At the HSE03 level, As₂O₆Pb [P3̄1m] shows a computed lowest direct bandgap of 3.732 eV.

At the HSE06@PBE level, CdTe₃Zn₂ [P3m1] (at 2 GPa) shows a computed lowest direct bandgap of 1.599 eV.

According to WC, GeNa₂O₃ [Cmc2₁] (ε_biax = -3% in the (001) plane) has a computed lowest direct bandgap of 3.504 eV.

At the GW (G0W0 from PBE) level, F₃Mg₃N [Pm3̄m] shows a computed lowest direct bandgap of 6.434 eV.

According to PBE, KS₂Y [R3̄m] has a computed lowest direct bandgap of 2.984 eV.

At the mBJ level, GeN₂Zn [R3̄m] (ε_biax = +2.4% in the (0001) plane) shows a computed lowest direct bandgap of 2.124 eV. Experimentally, unstrained GeN2Zn (orthorhombic, Pna21) has a band gap of 3.3 eV.

According to HSE06@PBE, antifluorite Li₂Se [Fm3̄m] (uniaxially strained by -1% along [111]) has a computed lowest direct bandgap of 4.396 eV.

At the HSE06 level, BiCl₂CuS [Cmcm] shows a computed lowest direct bandgap of 1.665 eV. As measured, it has a band gap of 1.25 eV (orthorhombic Cmcm, powder, UV-vis-NIR diffuse reflectance).

According to non-SCC DFTB (tight binding), BN [F-43m] (+1% biaxial strain in the (001) plane) has a computed lowest direct bandgap of 8.619 eV. In the lab, BN (hexagonal (layered), P63/mmc) shows a smallest direct gap of 6.42 eV (film, 300 K, photocurrent excitation spectroscopy).

At the PBE0@PBE level, AgF₆KSn [F4̄3m] shows a computed lowest direct bandgap of 4.516 eV.

According to PBE, Ca₂N₂Zn [I4/mmm] (ε_biax = +0.8% in the (001) plane) has a computed lowest direct bandgap of 1.015 eV. As measured, unstrained Ca2N2Zn (crystalline Ca2N2Zn, I4/mmm) has a smallest direct gap of 1.9 eV (powder).

At the PBE+D3 level, BBe₂F₂KO₃ [R3̄c] shows a computed lowest direct bandgap of 6.210 eV. In experiments on BBe2F2KO3 (R32), the optical gap is 8.43 eV (UV absorption edge).

At the PBEsol level, rhombohedral Al₄C₃ [R3̄m] (ε_biax = +1% in the (0001) plane) shows a computed lowest direct bandgap of 1.931 eV.

At the HSE06@PBE level, Hg₄PbSe₅ [Imm2] shows a computed lowest direct bandgap of 1.258 eV.

According to PBEsol, BiLi₇O₆ [R3] has a computed lowest direct bandgap of 2.309 eV.

According to PBEsol, cubic perovskite BaO₃Zr (ε_biax = +2% in the (110) plane) has a computed lowest direct bandgap of 3.086 eV. Experiment gives unstrained BaO3Zr (cubic perovskite, Pm-3m) a smallest direct gap of 4.86 eV (UV-visible transmittance).

At the GW (G0W0 from PBE) level, InAlN2 [P3m1] shows a computed lowest direct bandgap of 1.379 eV. As measured, Al0.5In0.5N (alloy, wurtzite, P63mc) has an optical gap of 2.56 eV (film, sputtered on sapphire, degenerate n-type 10^20-10^21 cm-3, Burstein-Moss shifted).

According to optB88-vdW, Al₄P₃Sb [R3m] has a computed lowest direct bandgap of 0.778 eV.

According to HSE06, AlN (at 2 GPa) has a computed lowest direct bandgap of 5.652 eV. In experiments on AlN (2H, P63mc) at ambient pressure, the band gap is 6.2 eV (direct).

According to PBEsol, rock-salt BaS (ε_biax = -1.5% in the (111) plane) has a computed lowest direct bandgap of 2.032 eV. Experimentally, unstrained BaS (NaCl type, Fm-3m) has a smallest direct gap of 3.94 eV (single crystal, 2 K, direct gap at X point).

According to r2SCAN, SiSn [P6̄m2] (ε_biax = -2.4% in the (0001) plane) has a computed lowest direct bandgap of 0.739 eV.

At the GW (G0W0 from PBE) level, 2H-CuInO₂ shows a computed lowest direct bandgap of 1.883 eV.

According to r2SCAN, CCaN₂ [R3̄m] (at 6 GPa) has a computed lowest direct bandgap of 4.708 eV.

At the LDA level, 2H-SnS2 [P-3m1] (+1% biaxial strain in the (0001) plane, other dimensions held) shows a computed lowest direct bandgap of 1.397 eV. Measurements on unstrained SnS2 (P-3m1) find a smallest direct gap of 2.88 eV (optical measurement).